SrHfSiO5 (C2/c) was studied in an estimate of Ce³⁺'s light (r²SCAN+U ΔSCF and a learned potential's force constants), where its estimated Stokes shift of Ce³⁺ equals 0.27 eV and its estimated width of each of Ce³⁺'s two emission bands at 300 K equals 222 meV.
Within r²SCAN+rVV10, C19H11Cl2MnN3 (P-1) is found to have an other spins edge below the valence band top of 1.09 eV and an other spins edge above the conduction band bottom of 0.09 eV.
Ti2Co2Al (Immm) was studied in HSE06 hybrid DFT, where its volume equals 13.4 Å³ per atom.
Within r²SCAN+DMFT at 600 K with a fixed double counting, CsCl-type FeRh (double counting: fixed, bands: r2scan, kelvin: 600) is found to have a magnetic ions' share of the states at the poorer edge of the gap by DMFT, taken as 0 if there is no gap or a wide band sets it of 0.00 % and a mean lasting moment of the Fe atoms by DMFT of 2.79 μB.
Within r2SCAN meta-GGA, SmF3 (Pnma) (remark: without LO-TO splitting) is found to have a highest zone-center phonon of 496 cm⁻¹.
Within r2SCAN meta-GGA, Cu7Ag (C2/m) is found to have a unscreened plasma energy of free electrons of 8.63 eV, a least unscreened plasma energy over polarisations of 8.40 eV, a plasmonic quality −ε1/ε2 at 633 nm of 1.4, a sunlight absorbed by an opaque piece of 18 %, a daylight through a 10 nm film of 41 % and a mean interband ε2 from 800 to 2500 nm of 1.8.
RhZrTe2 (P21/c) was studied in r²SCAN+rVV10, where its volume equals 25.5 Å³ per atom.
Within r2SCAN meta-GGA, Y2TaRuSi2 (P-4m2) is found to have a field gradient Vzz (Y) of -3.12 ×10²¹ V/m², a field gradient's asymmetry (Y) of 0.08, a field gradient Vzz (Ta) of 4.84 ×10²¹ V/m², a field gradient's asymmetry (Ta) of 0.00, a quadrupole coupling size (Ta) of 371 MHz and a highest NQR line (Ta) of 79.5 MHz.
Within PET-OMat-S (machine-learned potential), Sc3InSe3S3 (R3) (1 + 1 superlattice) is found to have an elastic constant C44 of 29.88 GPa, a highest zone-centre vibration of the computed cell of 293.6 cm⁻¹, a Poisson's ratio (Hill average) of 0.327, a longitudinal speed of sound in a polycrystal of 5.034 km/s, a transverse speed of sound in a polycrystal of 2.551 km/s and an elastic Debye temperature of 297.6 K.
TbCuO3 (Pnma) was studied in r²SCAN+U, where its formation energy equals -2.31 eV per atom.
Within r²SCAN with spin–orbit coupling, Ca3SiO (Imma) (remark: The undoped crystal's own electrons and holes change the coefficient by 10 μV/K or more up to 10¹⁸ per cm³ at 600 K and up to 10¹⁹ at 900 K, and the second set's often at heavier doping and lower temperature too. Those values hang on the gap, and on giving electrons and holes the same relaxation time. r2SCAN usually makes a gap too narrow. HSE06 gives these bands a gap of 0.58 eV) is found to have a undoped Seebeck coefficient (300 K) of -39 μV/K, a undoped Seebeck coefficient (600 K) of 31 μV/K and a undoped Seebeck coefficient (900 K) of 47 μV/K.
Within HSE06, of the electrons alone, at long wavelengths, KLa2NbO6 (P21/c) is found to have a birefringence of 0.070 and a refractive index of 1.962.
CsAsH2 (Pmmn) was studied in r²SCAN+rVV10 shifted to the HSE06 gap, where its refractive index at 589 nm (along a) equals 1.83, its refractive index at 589 nm (along b) equals 2.01 and its refractive index at 589 nm (along c) equals 1.91.
Within r²SCAN+rVV10, the (100) surface of Ba2SnSbSe5 (Cmc21) (ending in Ba2SnSbSe5 over Ba2SnSbSe5) is found to have a tensile surface stress averaged over directions of 0.0 N/m.
Within r2SCAN meta-GGA, Sc2NiPdC (P4/mmm) is found to have a unscreened plasma energy of free electrons of 3.41 eV, a least unscreened plasma energy over polarisations of 3.11 eV, a lowest plasmon of 8.19 eV, a plasmonic quality −ε1/ε2 at 633 nm of 0.07, a sunlight absorbed by an opaque piece of 45 % and a daylight through a 10 nm film of 32 %.
Within r2SCAN meta-GGA, K2Ca(TeO3)2 (R-3m) is found to have an electrons per atom (filled shells, O 2p) of 5.1 and a band centre from the valence band top (filled shells, O 2p) of -1.90 eV.
Within r2SCAN meta-GGA, Ag(OH)F (P212121) is found to have a mean Bader charge (Ag) of 1.12 e, a mean Bader charge (O) of -1.04 e, a mean Bader charge (H) of 0.65 e and a mean Bader charge (F) of -0.73 e.
BaAg3Si2 (C2/m) was studied in r2SCAN meta-GGA, where its resistivity times mean free path along worst axis equals 25.9 ×10⁻¹⁶ Ω m².
Within r2SCAN meta-GGA, SrGe2O3S2 (P21/c) is found to have a bulk over shear modulus of 2.01, a longitudinal sound speed of 4.32 km/s, a transverse sound speed of 2.36 km/s, a mean sound speed of 2.64 km/s, a Debye temperature of 296 K and a minimum lattice thermal conductivity of 0.72 W/(m K).
WMoTe4 (P-6m2) was studied in r²SCAN+rVV10, where its volume equals 25.8 Å³ per atom.
CoNi3Pd4 (C2/m) was studied in r2SCAN meta-GGA, where its site moments (Co) equals 2.24 μB.
Within r2SCAN meta-GGA, La3Mg5Ag2 (P4/mbm) is found to have a log moment slope with log volume of 1.33 and a hydrostatic bulk modulus of 44.4 GPa.
The (100) surface of AsTe (Fm-3m) (ending in AsTe over AsTe) was studied in r²SCAN+rVV10, where its surface energy equals 0.38 J/m².
Vac_Ag migration in Ag2MgSiTe4 (I-42m) (ion charge: 1, path: the easiest) was studied in r²SCAN+rVV10 on a learned potential's paths, where its migration barrier equals 0.63 eV.